## MgCd2S3 (Cmc21)
r2SCAN results
isochoric heat capacity (50 K): 43.2 J/(mol K)
isochoric heat capacity (100 K): 82.2 J/(mol K)
isochoric heat capacity (200 K): 123.0 J/(mol K)
isochoric heat capacity (298 K): 136.2 J/(mol K)
isochoric heat capacity (600 K): 146.4 J/(mol K)
isochoric heat capacity (1000 K): 148.2 J/(mol K)

## Cu1 Pd2 V1 (Cmmm, #65)
PBEsol+DMFT results
electronic heat capacity coefficient γ: 12.480 mJ/(mol K²)

## amorphous Ti₀.₆₉Bi₀.₃₁O₁.₈₄₅
r2SCAN+rVV10 results
remark: a learned potential made the glass
vibrational entropy at 300 K: 2.48 k_B per atom
zero-point energy: 67.4 meV/atom

## Pd3PtSn (Pnma)
r2SCAN results
energy above hull: 15 meV/atom
cohesive energy: 4.64 eV/atom
states at Fermi level: 0.38 per eV per atom
unenhanced Sommerfeld coefficient: 4.50 mJ/(mol K²)
density: 13.27 g/cm³
formation energy with spin-orbit coupling: -0.379 eV/atom

## Li3Nb6O11 (P-3m1)
r2SCAN results
energy above hull: 121 meV/atom
cohesive energy: 6.24 eV/atom
states at Fermi level: 0.04 per eV per atom
unenhanced Sommerfeld coefficient: 1.8 mJ/(mol K²)
density: 5.38 g/cm³

## Ca1 O3 (Aea2, #41)
r2SCAN, quasi-harmonic to first order, at constant pressure, with the electrons' part, if any results
heat capacity at constant pressure at 300 K by r2SCAN: 77.6 J/(mol K)

## Cu3 Ni1 (R3̄m, #166), (112̄0) surface, slab thickness = 3.7 Å
PBEsol+DMFT results
electronic heat capacity coefficient γ: 17.124 mJ/(mol K²)

## VTe2 (R3m)
r2SCAN+rVV10 results
energy above hull: 136 meV/atom
cohesive energy: 3.72 eV/atom
states at Fermi level: 0.11 per eV per atom
unenhanced Sommerfeld coefficient: 0.75 mJ/(mol K²)
density: 6.49 g/cm³
formation energy with spin-orbit coupling: -0.405 eV/atom

## Ca2GaBiAs (P21/m)
r2SCAN+rVV10 results
energy above hull: 117 meV/atom
cohesive energy: 3.46 eV/atom
states at Fermi level: 0.41 per eV per atom
unenhanced Sommerfeld coefficient: 4.85 mJ/(mol K²)
density: 5.09 g/cm³
formation energy with spin-orbit coupling: -0.834 eV/atom

## Ti7TaC8 (Fm-3m)
a learned potential, quasi-harmonic to first order, at constant pressure, on a structure that the potential relaxed and DFT didn't results
heat capacity at constant pressure at 300 K by a learned potential: 274 J/(mol K)

## V3CoNi12 (P4/mmm)
r2SCAN results
energy above hull: 47 meV/atom
cohesive energy: 4.78 eV/atom
states at Fermi level: 0.68 per eV per atom
unenhanced Sommerfeld coefficient: 25.8 mJ/(mol K²)
density: 8.76 g/cm³

## Co3Pt7 (C2/m)
PBEsol+DMFT results
electronic heat capacity coefficient γ: 175.0 mJ/(mol K²)

## B1 Pt6 Sn2 (C2/m, #12)
r2SCAN results
energy above hull: 79 meV/atom
cohesive energy: 5.53 eV/atom
states at Fermi level: 0.28 per eV per atom
unenhanced Sommerfeld coefficient: 5.85 mJ/(mol K²)
density: 16.26 g/cm³
formation energy with spin-orbit coupling: -0.281 eV/atom

## β-Li₂TiO₃
PBEsol, harmonic, at constant volume results
harmonic heat capacity at 298 K by PBEsol: 112.2 J/(mol K)
experimental value: heat capacity 111.1 J/(mol K) (298.15 K, National Bureau of Standards selected value)

## Mo1 P1 (Pnma, #62)
PBEsol+DMFT results
electronic heat capacity coefficient γ: 2.776 mJ/(mol K²)
experimental value: Mo1 P1 (P-6m2): Sommerfeld coefficient 2.38 mJ/(mol K²) (from the heat capacity, on a single crystal)

## amorphous Si₀.₆₆Al₀.₂₂Ca₀.₁₂O₁.₇₇
r2SCAN+rVV10 results
remark: a learned potential made the glass; the cells have voids
vibrational entropy at 300 K: 1.79 k_B per atom
zero-point energy: 97.7 meV/atom